crystal	space group	theory	isotropically averaged linear thermal expansion coefficient (TEC) at 300 K [ppm/°C]	mode-averaged Grüneisen parameter at T = 300 K	heat capacity at constant pressure (300 K) [J/(mol K)]	S at 298.15 K [J/(mol K)]	measured
Bi1 Li3	Immm	PET-OMAD-S (machine-learned potential)	38.63	1.591	94.40	123.56	-
Bi1 Ca1 Mg2 N1	P4/mmm	GGA-PBEsol	14.83	1.586	114.10	143.65	-
L12 ScAl3	Pm-3m	r²SCAN	11.74	1.532	90.56	91.64	linear thermal expansion coefficient = 16 10⁻⁶/K (polycrystal, 298 to 1173 K, push-rod dilatometry)
rock-salt PbSe	Fm-3m	PET-OMAD-S (machine-learned potential)	21.85	2.177	51.32	105.02	linear thermal expansion coefficient = 19.4 10⁻⁶/K (295 K), Grüneisen parameter = 1.65 (NaCl type), heat capacity = 48.6 J/(mol K) (300 K), standard entropy = 24.48 cal/(mol K) (clausthalite, 298 K)
Cu2TlBSe4	I-4	GGA-PBEsol	9.271	1.096	184.16	285.60	-
rock-salt CaSe	Fm-3m	LDA	13.61	1.450	48.20	67.74	heat capacity = 48.1 J/(mol K) (B1, 298.15 K), standard entropy = 67 J/(mol K) (single crystal, 298 K)
rock-salt TlCl	Fm-3m	LDA	25.18	1.637	50.96	107.54	TlCl (CsCl type (B2), Pm-3m): heat capacity = 50.92 J/(mol K) (298 K); TlCl (Pm-3m): linear thermal expansion coefficient = 52.7 10⁻⁶/K (300 K), Grüneisen parameter = 2.46, standard entropy = 111.25 J/(mol K) (298 K)
antifluorite Na2Se	-	LDA	23.95	1.286	73.53	107.91	-
cubic SnTe	-	GGA-PBEsol	18.30	2.077	50.88	99.76	linear thermal expansion coefficient = 20.8 10⁻⁶/K (300 K), heat capacity = 12.422 cal/(mol K) (298 K), standard entropy = 98.7 J/(mol K) (298 K)
rock-salt SnSe	Fm-3m	PET-OMAD-S (machine-learned potential)	20.57	2.169	51.02	95.92	SnSe (Pnma): standard entropy = 89.5 J/(mol K) (298.15 K); SnSe (orthorhombic, Pnma): heat capacity = 12.7 cal/(mol K) (300 K)
rock-salt YSb	Fm-3m	PET-OMAD-S (machine-learned potential)	9.617	1.354	48.88	79.64	-
AlB2-type ScB2	P6/mmm	GGA-PBEsol	5.646	1.240	48.81	33.12	linear thermal expansion coefficient = 7.1 10⁻⁶/K (293 to 873 K, average over directions)
In4BiSb3	P-43m	r²SCAN	5.824	0.650	194.56	361.84	-
cubic InP	F-43m	r²SCAN	4.678	0.660	45.24	63.34	linear thermal expansion coefficient = 4.5 10⁻⁶/K (zincblende, 298 K), Grüneisen parameter = 0.6 (high-temperature value, thermal expansion), heat capacity = 45.4 J/(mol K) (298 K), standard entropy = 14.28 cal/(mol K) (298 K)
Nb6BiSb	Pm-3	GGA-PBEsol	7.220	1.809	194.00	262.56	-
O1 Pt2 S1	Fmmm	PET-OMAD-S (machine-learned potential)	7.149	1.182	84.16	106.84	-
SiGeO4	C2221	r²SCAN	12.21	0.374	96.84	101.10	-
B2 PdCu	-	GGA-PBEsol	12.12	2.178	49.32	69.02	-
ZrSnO4	I41md	PET-OMAD-S (machine-learned potential)	3.533	0.775	116.34	115.98	-
Lu1 O8 Sc1 Ta2	P2	r²SCAN	3.115	0.588	226.3	229.3	-
rock-salt GaTe	Fm-3m	PET-OMAD-S (machine-learned potential)	28.50	2.872	52.58	92.00	GaTe (C2/m): heat capacity = 48.96 J/(mol K) (298.15 K, adiabatic calorimetry), standard entropy = 85.4 J/(mol K) (298 K, calorimetry)
In4BiN3	P-43m	r²SCAN	5.873	0.870	179.52	261.12	-
zinc-blende SiGe	F-43m	r²SCAN	4.366	0.667	42.86	49.12	-
Cr1 Ta1	Pm-3m	PET-OMAD-S (machine-learned potential)	8.148	1.899	47.12	61.72	-